formula	symmetry	method	result	expt.
monoclinic C₆H₁₆Cl₂N₄O₁₀	No. 14	r²SCAN+rVV10	energy above the convex hull 547 meV/atom; cohesive energy of the solid 3.89 eV per atom; calculated density 1.87 g/cm^3	-
CrCo2	Cm	PBEsol+DMFT	largest screened d-shell local moment in the paramagnetic phase 0.302 μ_B; largest instantaneous d-electron local moment 2.041 μ_B; quasiparticle mass enhancement 1/Z 1.518	-
trirutile CoTa₂O₆	-	r²SCAN+rVV10, with HSE06's ε∞	εs 30.1	static permittivity 29 (microwave dielectric measurement)
tetragonal ScTi₂GaN	No. 123	r²SCAN	magnetic moment 0.09 μB per atom	-